At the a learned potential, harmonic, at constant volume, on a structure that the potential relaxed and DFT didn't level, LiZr2RhIn2 (P4/mmm) shows a harmonic vibrational heat capacity at T = 298 K using a machine-learning force field (MLFF) of 140.4 J/(mol K).

At the a learned potential, harmonic, at constant volume, on a structure that the potential relaxed and DFT didn't level, RbBiO3 (Pm-3m) shows a harmonic vibrational heat capacity at T = 298 K using a machine-learning force field (MLFF) of 109.0 J/(mol K).

According to DFT-PBEsol, MgBeSe2 (P3m1) has a 298.15 K entropy of 113.68 J/(mol K).

At the r2SCAN+rVV10, harmonic, at constant volume level, nevskite (bismuth monoselenide) (BiSe) shows a harmonic phonon specific heat Cph at 298 K using the r2SCAN functional of 48.8 J/(mol K). Experimentally, BiSe (P-3m1) has a heat capacity of 55.5 J/(mol K) (298.15 K).

According to DFT-PBEsol, cesium iodide (CsI) (Fm-3m) has a directionally averaged linear coefficient of thermal expansion (CTE) at 300 K of 39.99 ppm/K, a Grüneisen γ(300 K) of 1.629, a Cp at 300 K of 52.56 J/(mol K) and a 298.15 K entropy of 126.18 J/(mol K). Experiment gives CsI (Pm-3m) a Grüneisen parameter of 1.94, a heat capacity of 51.87 J/(mol K) (298 K) and a standard entropy of 123.1 J/(mol K) (298 K). Experiment gives CsI (cubic, Pm-3m) a linear thermal expansion coefficient of 50 10⁻⁶/K (single crystal).

At the PBEsol, quasi-harmonic to first order, at constant pressure, with the electrons' part, if any level, Cr4AlB4 (Immm) shows a heat capacity at constant pressure at 300 K by PBEsol of 156.6 J/(mol K).

According to r2SCAN+D4, quasi-harmonic to first order, at constant pressure, with the electrons' part, if any, Y6Bi2Se5S7 (Pm) has a heat capacity at constant pressure at 300 K (r2SCAN) of 474 J/(mol K).

According to PET-OMAD-S (machine-learned potential), LuPd2Sn (Fm-3m) has a lowest zone-centre optic mode frequency (negative when imaginary) of 74.92 cm⁻¹, a directionally averaged linear coefficient of thermal expansion (CTE) at 300 K of 18.68 ppm/K, a Grüneisen γ(300 K) of 3.016, a Cp at 300 K of 102.80 J/(mol K) and a 298.15 K entropy of 186.48 J/(mol K).

At the PET-OMAD-S (machine-learned potential) level, B1 indium nitride (InN) shows a directionally averaged linear coefficient of thermal expansion (CTE) at 300 K of 12.65 ppm/K, a Grüneisen γ(300 K) of 2.324, a Cp at 300 K of 43.68 J/(mol K) and a 298.15 K entropy of 48.14 J/(mol K). In experiments on InN (P63mc), the heat capacity is 41.7 J/(mol K) (298 K) and the standard entropy is 10.4 cal/(mol K) (298.15 K). In experiments on InN (wurtzite, P63mc), the linear thermal expansion coefficient is 3.8 10⁻⁶/K (298 K).

According to DFT-PBE, rock salt zinc oxide (ZnO) (Fm-3m) has a directionally averaged linear coefficient of thermal expansion (CTE) at 300 K of 16.46 ppm/K, a Grüneisen γ(300 K) of 2.309, a Cp at 300 K of 45.20 J/(mol K) and a 298.15 K entropy of 50.78 J/(mol K). Measurements on ZnO (Fm-3m) find a linear thermal expansion coefficient of 15.9 10⁻⁶/K (nanostructure, 298 K, X-ray powder diffraction). Measurements on ZnO (P63mc) find a Grüneisen parameter of 0.64 (298 K) and a standard entropy of 43.64 J/(mol K) (single crystal, 298.15 K, calorimetry). Measurements on ZnO (hexagonal, P63mc) find a heat capacity of 40.2 J/(mol K) (single crystal).

At the r2SCAN, quasi-harmonic to first order, at constant pressure, with the electrons' part, if any level, half-Heusler MgNiSb (F-43m) shows a heat capacity at constant pressure at 300 K (r2SCAN) of 72.6 J/(mol K).

At the PBEsol, harmonic level, SrIn3Ge (I4mm) (element: Sr) shows a PBEsol first phonon gap edge ratio (upper/lower, 1 if gapless) of 1.27, a PBEsol zero-point energy of 17.2 meV/atom, a harmonic lattice entropy at 298 K from PBEsol phonons of 249.0 J/(mol K), a phonon band centre of the Sr sublattice (DFT-PBEsol) of 61 cm⁻¹ and an average force constant of the Sr atoms from DFT-PBEsol of 22 N/m.

At the PBEsol, harmonic level, SrBeGe (P63/mmc) (element: Ge) shows a PBEsol first phonon gap edge ratio (upper/lower, 1 if gapless) of 1.63, a PBEsol zero-point energy of 40.4 meV/atom, a harmonic lattice entropy at 298 K from PBEsol phonons of 91.2 J/(mol K), a harmonic lattice specific heat at 298 K computed with the PBEsol functional of 66.6 J/(mol K), a phonon band centre of the Ge sublattice (DFT-PBEsol) of 142 cm⁻¹ and a Ge RMS thermal displacement per Cartesian direction at 298 K from PBEsol of 0.088 Å.

According to PET-OMAD-S (machine-learned potential), wurtzite zinc sulfide (ZnS) (under 7.5 GPa pressure) has a lowest zone-centre optic mode frequency (negative when imaginary) of 59.77 cm⁻¹, a directionally averaged linear coefficient of thermal expansion (CTE) at 300 K of 3.160 ppm/K, a linear thermal expansivity normal to the c-axis at 300 K of 1.008 ppm/K, a c-axis coefficient of thermal expansion (CTE) at 300 K of 7.466 ppm/K, a Grüneisen γ(300 K) of 0.503 and a Cp at 300 K of 43.88 J/(mol K). Experimentally, ZnS (phase not stated) at ambient pressure has a Grüneisen parameter of 0.63 (298 K). Experimentally, ZnS (sphalerite, F-43m) at ambient pressure has a heat capacity of 46 J/(mol K). Experimentally, ZnS (wurtzite 2H, P63mc) at ambient pressure has a linear thermal expansion coefficient of 6.2 10⁻⁶/K (298 K, average coefficient).

According to DFT-PBEsol, 3R-copper aluminum oxide (CuAlO2) has a lowest zone-centre optic mode frequency (negative when imaginary) of 154.8 cm⁻¹, a directionally averaged linear coefficient of thermal expansion (CTE) at 300 K of 6.564 ppm/K, a linear thermal expansivity normal to the c-axis at 300 K of 9.050 ppm/K, a Grüneisen γ(300 K) of 1.155, a Cp at 300 K of 71.36 J/(mol K) and a 298.15 K entropy of 65.20 J/(mol K). In the lab, it shows a linear thermal expansion coefficient of 11 10⁻⁶/K (delafossite, along a) and a standard entropy of 67 J/(mol K) (298 K).

According to DFT-PBEsol, barium (Ba) (Fm-3m) has a Cp at 300 K of 26.21 J/(mol K) and a 298.15 K entropy of 62.70 J/(mol K). When Ba (bcc, Im-3m) is measured, the heat capacity is 28 J/(mol K) (298 K) and the standard entropy is 62.8 J/(mol K) (298 K).

According to PET-OMAD-S (machine-learned potential), Ta2MoN3 (P-6m2) has a lowest zone-centre optic mode frequency (negative when imaginary) of 113.8 cm⁻¹, a directionally averaged linear coefficient of thermal expansion (CTE) at 300 K of 5.464 ppm/K, a linear thermal expansivity normal to the c-axis at 300 K of 5.375 ppm/K, a c-axis coefficient of thermal expansion (CTE) at 300 K of 5.643 ppm/K, a Grüneisen γ(300 K) of 1.712 and a Cp at 300 K of 117.54 J/(mol K).

At the PET-MAD, harmonic, on a structure that the potential relaxed and DFT didn't level, TcRhGeAs (P21/m) shows a MLIP ratio of the top to the bottom of the first phonon gap (1 if gapless) of 1.03, an EZP (ML potential) of 32.8 meV/atom and a harmonic lattice entropy at 298 K from ML force field phonons of 126.8 J/(mol K).

According to a learned potential, harmonic, on a structure that the potential relaxed and DFT didn't, BaSrI4 (P-6) has a MLIP ratio of the top to the bottom of the first phonon gap (1 if gapless) of 1, an EZP (ML potential) of 14.0 meV/atom and a harmonic lattice entropy at 298 K from ML force field phonons of 315.0 J/(mol K).

According to PBEsol, harmonic, tetragonal BaO2 (I4/mmm) has a PBEsol first phonon gap edge ratio (upper/lower, 1 if gapless) of 2.62, a PBEsol zero-point energy of 45.5 meV/atom, a harmonic lattice entropy at 298 K from PBEsol phonons of 92.4 J/(mol K) and a harmonic lattice specific heat at 298 K computed with the PBEsol functional of 64.8 J/(mol K). When BaO2 (I4/mmm) is measured, the standard entropy is 93.1 J/(mol K) (298 K) and the heat capacity is 66.9 J/(mol K) (298 K).

At the r2SCAN, harmonic, at constant volume level, TiRh8Cu3Sn4 (Pm-3m) (element: Sn) shows a harmonic phonon specific heat Cph at 298 K using the r2SCAN functional of 379 J/(mol K).

According to PBEsol, quasi-harmonic to first order, at constant pressure, SrCdBi2 (I4/mmm) has a heat capacity at constant pressure at 300 K by PBEsol of 101.6 J/(mol K).

At the DFT-PBEsol level, half-Heusler LuPdSb shows a lowest zone-centre optic mode frequency (negative when imaginary) of 142.3 cm⁻¹, a directionally averaged linear coefficient of thermal expansion (CTE) at 300 K of 10.03 ppm/K, a Grüneisen γ(300 K) of 1.739, a Cp at 300 K of 73.56 J/(mol K) and a 298.15 K entropy of 117.78 J/(mol K).

At the DFT (LDA) level, NaCl-type sodium iodide (NaI) shows a directionally averaged linear coefficient of thermal expansion (CTE) at 300 K of 35.43 ppm/K, a Grüneisen γ(300 K) of 1.709, a Cp at 300 K of 51.44 J/(mol K) and a 298.15 K entropy of 93.72 J/(mol K). In the lab, it shows a linear thermal expansion coefficient of 45.5 10⁻⁶/K (293 K), a Grüneisen parameter of 1.71 (high-temperature limit, thermal expansion data), a heat capacity of 52.09 J/(mol K) (298 K) and a standard entropy of 98.5 J/(mol K) (298 K).

According to DFT-PBEsol, cadmium sulfide (CdS) (Cmc21) has a directionally averaged linear coefficient of thermal expansion (CTE) at 300 K of 2.974 ppm/K, a Grüneisen γ(300 K) of 0.355, a Cp at 300 K of 46.32 J/(mol K) and a 298.15 K entropy of 73.04 J/(mol K). In experiments on CdS (P63mc), the Grüneisen parameter is 0.61 (298 K), the heat capacity is 48.7 J/(mol K) (298 K) and the standard entropy is 69.04 J/(mol K) (298 K). In experiments on CdS (wurtzite, P63mc), the linear thermal expansion coefficient is 4 10⁻⁶/K.

At the a learned potential, harmonic, on a structure that the potential relaxed and DFT didn't level, K6Gd4O9 (P2/m) shows a MLIP ratio of the top to the bottom of the first phonon gap (1 if gapless) of 1, an EZP (ML potential) of 43.3 meV/atom and a harmonic lattice entropy at 298 K from ML force field phonons of 524 J/(mol K).

At the PET-OMAD-S (machine-learned potential) level, titanium nitride (TiN) shows a directionally averaged linear coefficient of thermal expansion (CTE) at 300 K of 5.597 ppm/K, a Grüneisen γ(300 K) of 1.455, a Cp at 300 K of 36.76 J/(mol K) and a 298.15 K entropy of 30.28 J/(mol K). In experiments on it, the linear thermal expansion coefficient is 9.3 10⁻⁶/K (293 to 1273 K), the heat capacity is 36.2 J/(mol K) and the standard entropy is 30.29 J/(mol K) (298 K).

At the PBEsol, quasi-harmonic to first order, at constant pressure, with the electrons' part, if any level, Zr3Nb2Ge3B (P63/mcm) shows a heat capacity at constant pressure at 300 K by PBEsol of 204.3 J/(mol K).

At the self-consistent phonons (a learned potential corrected by r2SCAN+U, on DFT's structure as the potential relaxed it when warm) level, KNaNiF6 (F-43m) (temperature: 300) shows a phonon entropy at 300 K by SCPH using a machine-learned potential corrected to r2SCAN+U of 243.0 J/(mol K) and a SCPH dynamic stabilisation temperature (r2SCAN+U-corrected ML potential) of 120 K.

At the PET-OMAD, anharmonic (SCPH), at 300 K (on a structure that the potential relaxed and DFT didn't) level, MgSn4Te5 (I4/m) (temperature: 300) shows a mean atomic volume at 300 K by SCPH with a machine-learned force field (MLFF) of 30.55 Å³/atom and a lattice vibrational entropy at T = 300 K (SCPH, ML force field) of 483 J/(mol K).

At the PBEsol, harmonic, at constant volume level, rock salt ytterbium monoxide (YbO) shows a harmonic lattice specific heat at 298 K computed with the PBEsol functional of 43.8 J/(mol K).

According to PET-OMAD-S (machine-learned potential), Be2SeS (P-4m2) has a directionally averaged linear coefficient of thermal expansion (CTE) at 300 K of 6.765 ppm/K, a Grüneisen γ(300 K) of 0.834, a Cp at 300 K of 76.44 J/(mol K) and a 298.15 K entropy of 74.56 J/(mol K).